| Compound | Space group | System | Functional | Remark | Result | expt. |
|---|---|---|---|---|---|---|
| Ca2PdGa5 | Cmcm | - | r2SCAN | - | distance to the convex hull 75 meV atom⁻¹; cohesive energy (E<sub>coh</sub>) 3.37 eV per atom; D(E<sub>F</sub>) 0.26 per eV per atom; bare Sommerfeld coefficient 4.88 mJ/(mol K²); mass density 5.54 g/cm3 | - |
| tantalum vanadium platinum nitride (TaV<sub>2</sub>PtN) | P4/mmm | - | r2SCAN | - | distance to the convex hull 0.0 meV atom⁻¹; cohesive energy (E<sub>coh</sub>) 6.50 eV per atom; D(E<sub>F</sub>) 0.35 per eV per atom; bare Sommerfeld coefficient 4.10 mJ/(mol K²); mass density 12.34 g/cm3; ΔH<sub>f</sub> (incl. SOC) -0.943 eV per atom | - |
| glassy (SiO<sub>2</sub>)<sub>0.758</sub>(La<sub>2</sub>O<sub>3</sub>)<sub>0.242</sub> | - | - | r²SCAN+rVV10 | a learned potential made the glass | lattice vibrational entropy at 300 K 2.21 k_B per atom; vibrational zero-point energy 85.2 meV atom⁻¹ | - |
| Mn<sub>8</sub>Cr intermetallic | I4/mmm | - | PBEsol+DMFT | - | electronic specific heat coefficient C<sub>el</sub>/T 100.35 mJ/(mol K²) | - |
| LiVPtZn intermetallic | F-43m | fixed LiNbPtZn cell | PBEsol+DMFT | - | electronic specific heat coefficient C<sub>el</sub>/T 0.520 mJ/(mol K²) | - |
| CaCoGa<sub>4</sub> intermetallic | Pmma | - | r2SCAN | - | distance to the convex hull 22 meV atom⁻¹; cohesive energy (E<sub>coh</sub>) 3.41 eV per atom; D(E<sub>F</sub>) 0.26 per eV per atom; bare Sommerfeld coefficient 3.72 mJ/(mol K²); mass density 6.16 g/cm3 | - |
| rubidium cerium magnesium sulfide (Rb<sub>3</sub>Ce<sub>2</sub>MgS<sub>6</sub>) | C2/m | - | r²SCAN+rVV10 | - | distance to the convex hull 13 meV atom⁻¹; cohesive energy (E<sub>coh</sub>) 4.51 eV per atom; D(E<sub>F</sub>) 0.88 per eV per atom; bare Sommerfeld coefficient 24.8 mJ/(mol K²); mass density 3.82 g/cm3 | - |
| Zr<sub>3</sub>Ru intermetallic | Immm | - | r2SCAN | - | distance to the convex hull 38 meV atom⁻¹; cohesive energy (E<sub>coh</sub>) 6.16 eV per atom; D(E<sub>F</sub>) 0.95 per eV per atom; bare Sommerfeld coefficient 8.92 mJ/(mol K²); mass density 7.74 g/cm3 | - |
| beta-NaFeO2-type lithium gallium sulfide (LiGaS2) | - | - | r2SCAN | - | C<sub>v</sub>(50 K) 17.6 J/(mol K); C<sub>v</sub>(100 K) 42.0 J/(mol K); C<sub>v</sub>(200 K) 74.0 J/(mol K); C<sub>v</sub>(298 K) 86.4 J/(mol K); C<sub>v</sub>(600 K) 96.0 J/(mol K); C<sub>v</sub>(1000 K) 98.4 J/(mol K) | heat capacity = 90.08 J/(mol K) (300 K, DSC) |
| SrZn<sub>2</sub>AlSn intermetallic | I4mm | - | r2SCAN | - | distance to the convex hull 39 meV atom⁻¹; cohesive energy (E<sub>coh</sub>) 2.67 eV per atom; D(E<sub>F</sub>) 0.24 per eV per atom; bare Sommerfeld coefficient 2.80 mJ/(mol K²); mass density 5.37 g/cm3; ΔH<sub>f</sub> (incl. SOC) -0.354 eV per atom | - |
| yttrium gallium oxide (YGaO<sub>2</sub>) | R-3m | - | PET-MAD, harmonic, on a structure that the potential relaxed and DFT didn't | - | edge ratio ν<sub>high</sub>/ν<sub>low</sub> of the lowest-lying vibrational band gap predicted by an ML potential (1 for a gapless spectrum) 1.26; MLIP zero-point energy E<sub>ZPE</sub> 54.5 meV atom⁻¹; MLIP vibrational entropy S<sub>vib</sub> at 298 K 96.4 J/(mol K) | - |
| Ba2Au4InGa3 | P-4m2 | - | r2SCAN | - | distance to the convex hull 6 meV atom⁻¹; cohesive energy (E<sub>coh</sub>) 3.50 eV per atom; D(E<sub>F</sub>) 0.56 per eV per atom; bare Sommerfeld coefficient 13.1 mJ/(mol K²); mass density 9.73 g/cm3; ΔH<sub>f</sub> (incl. SOC) -0.640 eV per atom | - |
| RhCo<sub>4</sub> intermetallic | I4/m | - | PBEsol+DMFT | - | electronic specific heat coefficient C<sub>el</sub>/T 53.20 mJ/(mol K²) | - |
| Sr<sub>3</sub>AlHO<sub>4</sub> | I4/mcm | - | r2SCAN | - | vibrational contribution to the entropy at 50 K 15.3 J/(mol K); vibrational contribution to the entropy at 100 K 58.5 J/(mol K); vibrational contribution to the entropy at 200 K 137.7 J/(mol K); vibrational contribution to the entropy at 298 K 198.9 J/(mol K); vibrational contribution to the entropy at 600 K 331.2 J/(mol K); vibrational contribution to the entropy at 1000 K 439.2 J/(mol K) | - |
| glassy (ZrO<sub>2</sub>)<sub>0.913</sub>(Y<sub>2</sub>O<sub>3</sub>)<sub>0.087</sub> | - | - | r²SCAN+rVV10 | a learned potential made the glass | lattice vibrational entropy at 300 K 2.29 k_B per atom; vibrational zero-point energy 67.0 meV atom⁻¹ | - |
| Hf2NiSi2 | Immm | - | PBEsol+DMFT | - | electronic specific heat coefficient C<sub>el</sub>/T 8.120 mJ/(mol K²) | - |
| Sr<sub>6</sub>Rh<sub>2</sub>Sn intermetallic | Immm | - | r2SCAN | - | distance to the convex hull 39 meV atom⁻¹; cohesive energy (E<sub>coh</sub>) 3.12 eV per atom; D(E<sub>F</sub>) 0.32 per eV per atom; bare Sommerfeld coefficient 6.75 mJ/(mol K²); mass density 4.64 g/cm3; ΔH<sub>f</sub> (incl. SOC) -0.347 eV per atom | - |
| barium ruthenate (BaRuO<sub>3</sub>) | P6<sub>3</sub>mc | - | PBEsol+DMFT | - | electronic specific heat coefficient C<sub>el</sub>/T 22.635 mJ/(mol K²) | - |
| CdGaSbS | R3m | - | PBEsol | - | minimum optical phonon frequency ω<sub>min</sub> at the Γ point (imaginary modes negative) 45.13 cm⁻¹; directionally averaged linear coefficient of thermal expansion (CTE) at 300 K 7.026 ×10⁻⁶ K⁻¹; α<sub>⊥c</sub>(300 K) 7.381 ×10⁻⁶ K⁻¹; linear thermal expansion coefficient parallel to the c axis at 300 K 6.317 ×10⁻⁶ K⁻¹; thermodynamic Grüneisen parameter γ<sub>th</sub> at 300 K 0.793; constant-pressure heat capacity at 300 K 94.48 J/(mol K) | - |
| CaLa<sub>3</sub>Ru intermetallic | Pmmm | - | r2SCAN | - | distance to the convex hull 53 meV atom⁻¹; cohesive energy (E<sub>coh</sub>) 4.20 eV per atom; D(E<sub>F</sub>) 1.08 per eV per atom; bare Sommerfeld coefficient 12.75 mJ/(mol K²); mass density 5.01 g/cm3 | - |
| CoNi<sub>2</sub>Ir<sub>3</sub> intermetallic | C2/m | - | r2SCAN | - | distance to the convex hull 34 meV atom⁻¹; cohesive energy (E<sub>coh</sub>) 5.88 eV per atom; D(E<sub>F</sub>) 1.01 per eV per atom; bare Sommerfeld coefficient 14.28 mJ/(mol K²); mass density 16.33 g/cm3; ΔH<sub>f</sub> (incl. SOC) 0.004 eV per atom | - |
| calcium copper aluminum sulfide (CaCu<sub>2</sub>AlS<sub>4</sub>) | I-42m | - | r2SCAN | - | distance to the convex hull 89 meV atom⁻¹; cohesive energy (E<sub>coh</sub>) 4.25 eV per atom; D(E<sub>F</sub>) 0.33 per eV per atom; bare Sommerfeld coefficient 6.16 mJ/(mol K²); mass density 3.56 g/cm3 | - |
| B19 TiAu | Pmma | uniaxial strain ε = +1.5% along [010] | PBEsol+DMFT | - | electronic specific heat coefficient C<sub>el</sub>/T 15.714 mJ/(mol K²) | - |
| Cu<sub>3</sub>(OH)<sub>2</sub>F<sub>4</sub> | P2<sub>1</sub>/c | - | r2SCAN | - | vibrational contribution to the entropy at 50 K 15 J/(mol K); vibrational contribution to the entropy at 100 K 58 J/(mol K); vibrational contribution to the entropy at 200 K 145 J/(mol K); vibrational contribution to the entropy at 298 K 216 J/(mol K); vibrational contribution to the entropy at 600 K 367 J/(mol K); vibrational contribution to the entropy at 1000 K 493 J/(mol K) | - |
| BaNiIn<sub>6</sub> intermetallic | P4/mmm | - | r2SCAN | - | distance to the convex hull 48 meV atom⁻¹; cohesive energy (E<sub>coh</sub>) 2.98 eV per atom; D(E<sub>F</sub>) 0.32 per eV per atom; bare Sommerfeld coefficient 6.16 mJ/(mol K²); mass density 7.16 g/cm3 | - |
| Ba<sub>2</sub>Mg<sub>16</sub>Ag intermetallic | R3m | - | r2SCAN | - | distance to the convex hull 28 meV atom⁻¹; cohesive energy (E<sub>coh</sub>) 1.87 eV per atom; D(E<sub>F</sub>) 0.52 per eV per atom; bare Sommerfeld coefficient 23.4 mJ/(mol K²); mass density 2.58 g/cm3 | - |
| WCrAl<sub>2</sub> intermetallic | P4mm | - | r2SCAN | - | distance to the convex hull 132 meV atom⁻¹; cohesive energy (E<sub>coh</sub>) 4.72 eV per atom; D(E<sub>F</sub>) 0.40 per eV per atom; bare Sommerfeld coefficient 3.76 mJ/(mol K²); mass density 8.52 g/cm3; ΔH<sub>f</sub> (incl. SOC) -0.046 eV per atom | - |
| Sr2Pt8P | Amm2 | - | r2SCAN | - | distance to the convex hull 0.0 meV atom⁻¹; cohesive energy (E<sub>coh</sub>) 5.56 eV per atom; D(E<sub>F</sub>) 0.40 per eV per atom; bare Sommerfeld coefficient 10.4 mJ/(mol K²); mass density 14.33 g/cm3; ΔH<sub>f</sub> (incl. SOC) -0.752 eV per atom | - |
| MoCrGaC | P63mc | - | r2SCAN | - | distance to the convex hull 3 meV atom⁻¹; cohesive energy (E<sub>coh</sub>) 5.03 eV per atom; D(E<sub>F</sub>) 0.36 per eV per atom; bare Sommerfeld coefficient 3.40 mJ/(mol K²); mass density 7.53 g/cm3 | - |
| Zr2TiNiPd3As4 | Pm | - | r2SCAN | - | distance to the convex hull 35 meV atom⁻¹; cohesive energy (E<sub>coh</sub>) 4.89 eV per atom; D(E<sub>F</sub>) 0.19 per eV per atom; bare Sommerfeld coefficient 4.8 mJ/(mol K²); mass density 7.95 g/cm3 | - |
| lanthanum nickel zinc germanide (LaNiZnGe<sub>2</sub>) | I-4m2 | - | PBEsol+DMFT | - | electronic specific heat coefficient C<sub>el</sub>/T 3.625 mJ/(mol K²) | - |
| TiRh<sub>2</sub>Ir intermetallic | P4/mmm | - | r2SCAN | - | distance to the convex hull 0.0 meV atom⁻¹; cohesive energy (E<sub>coh</sub>) 6.38 eV per atom; D(E<sub>F</sub>) 0.71 per eV per atom; bare Sommerfeld coefficient 6.68 mJ/(mol K²); mass density 13.17 g/cm3; ΔH<sub>f</sub> (incl. SOC) -0.710 eV per atom | - |